Computed values

Calculations on In2SBr (C2/m) with r2SCAN+rVV10 yield an energy above hull of 47 meV/atom, a cohesive energy of 3.14 eV/atom and a density of 4.82 g/cm³.
Calculations on CoGaAlO4 (P41) with r2SCAN+U yield a mean phonon frequency (Co) of 235 cm-1, a mean phonon frequency (Ga) of 250 cm-1, a mean phonon frequency (Al) of 418 cm-1 and a mean phonon frequency (O) of 496 cm-1.
Calculations on ordered PbSe0.6Te0.4 (Immm) (at a pressure of 1 GPa) with r2SCAN meta-GGA (remark: without LO-TO splitting) yield a top optical phonon of 142 cm-1.
Calculations on Rb2Li2SiO4 (P-1) (at 300 K) with r2SCAN meta-GGA yield a lattice thermal conductivity (a) of 1.5 W/(m K), a lattice thermal conductivity (b) of 1.4 W/(m K) and a lattice thermal conductivity (c) of 1.1 W/(m K).
Calculations on Pbcn MgNb2O6(100) on C2/c SnNb2O6(100) with r2SCAN+rVV10 with HSE06 band edges yield a valence offset (film less substrate) of -2.24 eV and a conduction offset (film less substrate) of 0.46 eV.
Calculations on HgAg2SiSe2S2 (Fmm2) with r2SCAN+SOC (remark: The undoped crystal's own electrons and holes change the coefficient by 10 μV/K or more up to 10¹⁸ per cm³ at 600 K and up to 10¹⁹ at 900 K, and the second set's often at heavier doping and lower temperature too. Those values, of which some even have their sign reversed, hang on the gap, and on giving electrons and holes the same relaxation time. r2SCAN usually makes a gap too narrow. HSE06 gives these bands a gap of 1.08 eV) yield a undoped carriers of each sign (300 K) of 1.3e+15 per cm³, a undoped carriers of each sign (600 K) of 3.1e+17 per cm³ and a undoped carriers of each sign (900 K) of 2.7e+18 per cm³.
With r2SCAN+rVV10 with HSE06 band edges, we obtain for an Al-on-Be substitution (Al_Be) in BeHg4Se5 (I-4) (remark: Its formation energy is below zero at every Fermi level, so either the crystal takes up this defect in bulk, or a competing phase that would limit it isn't listed) a transition level above valence band (+1/0) of 0.62 eV and a transition level below conduction band (+1/0) of 0.00 eV.
Experimentally, Mn3N2 (I4/mmm) has an ordered moment of 3.4 μB (for Mn, 11 K, neutron powder diffraction). With PBEsol+SOC, we obtain for η-trimanganese dinitride a density of states within about 0.4 eV of the Fermi level of 0.515 states/eV per atom, a largest spin moment on one atom of 3.163 μB and a largest orbital moment on one atom, in size of 0.014 μB.
With MACE-MPA-0 (machine-learned potential), we obtain for Cu2HgSnTeSe3 (Cm) a bulk modulus of 46 GPa.
Calculations on CsP4N7 (Pnma) with r2SCAN meta-GGA yield a highest polar longitudinal frequency of 1373 cm-1.
With r2SCAN+rVV10 shifted to the HSE06 gap, we obtain for C11H15Cl6NO3 (P21) a refractive index at 589 nm (along b) of 1.65, a refractive index at 589 nm (perpendicular to the ab plane) of 1.67 and a refractive index at 589 nm (along a) of 1.70.
Calculations on Ga2Nb2Sc (P4/mbm) with r2SCAN meta-GGA yield an absorption of a small sphere in water (400 to 700 nm) of 14 μm²/μm³ and an absorption of a small sphere in water (700 to 1350 nm) of 6.0 μm²/μm³.
Calculations on Fm-3m Cu(100) on Fm-3m SrPo(100) with r2SCAN+rVV10 with HSE06 band edges (remark: this method failed a lab check: a barrier's change between two metals on one substrate) yield an electron barrier of 0.562 eV and a hole barrier of 0.930 eV.
With PBEsol+DMFT, we obtain for a (100)-cut slab of copper(II) niobate (~11 Å thick, indexed on the ordered crystal's axes, outermost O replaced by Se) a largest lasting moment of a d shell in the paramagnet of 0.852 μB and a largest instantaneous moment of a d shell of 1.470 μB.
With r2SCAN meta-GGA, we obtain for Co3Ni2Pt2 (C2/m) a plasma frequency of 5.15 eV, a rms Fermi velocity of 3.81 ×10⁵ m/s, a resistivity times mean free path of 9.47 ×10⁻¹⁶ Ω m², a lowest plasma frequency of 4.93 eV, a highest plasma frequency of 5.51 eV and a resistivity times mean free path along best axis of 8.47 ×10⁻¹⁶ Ω m².
As measured, VO2 (monoclinic M1, P21/c) has a band gap of 0.6 eV. With HSE06 hybrid DFT, we obtain for vanadium(IV) oxide (I4/m) a theoretical band gap of 2.3 eV.